triclinic C₃₀H₁₂O₄ in No. 2, P = 4 GPa by rVV10 => calculated smallest direct gap 1.205 eV [observed: C30H12O4 (P-1): optical gap = 2.2 eV (film, UV-vis absorption onset)]
monoclinic lithium cobalt titanium oxide Li₄CoTiO₆ in No. 5 by HSE06 => sizes of the largest moments within atomic spheres (Co) 1.03 μB
rhombohedral barium strontium telluride Ba₄SrTe₅ in No. 166, evaluated at temperature T = 300 K by r2SCAN+rVV10 => cubic forces at classical thermal displacements percent of harmonic 21, four phonon percent of heat carrying phonons scattering 17, tunnelling percent of conductivity 4
tetragonal ytterbium arsenate in No. 141, evaluated at temperature T = 600 K by r2SCAN => cubic forces at classical thermal displacements percent of harmonic 20, four phonon percent of heat carrying phonons scattering 12, tunnelling percent of conductivity 11
triclinic Ca₇MnTaW₇O₃₂ in No. 1, (001)-oriented surface, on: anion by r2SCAN+U+rVV10 => adsorption energy of H on an anion -1.83 eV
orthorhombic Ca₂RhPt₂ intermetallic in No. 71 by r2SCAN => absorption of a small sphere in water (400 to 700 nm) 15 μm²/μm³, absorption of a small sphere in water (700 to 1350 nm) 5.1 μm²/μm³
topaz-OH (Al₂SiO₄(OH)₂) in No. 62 by SCAN => formation energy -2.6 eV/atom
orthorhombic potassium copper thorium sulfide KCuThS₃ in No. 63, free holes by r2SCAN + SOC => Seebeck coefficient at 600 K (doping 1e+18 per cm³) 758 μV/K, Seebeck coefficient at 600 K (doping 1e+19 per cm³) 560 μV/K, Seebeck coefficient at 600 K (doping 1e+20 per cm³) 364 μV/K, Seebeck coefficient at 600 K (doping 1e+21 per cm³) 184 μV/K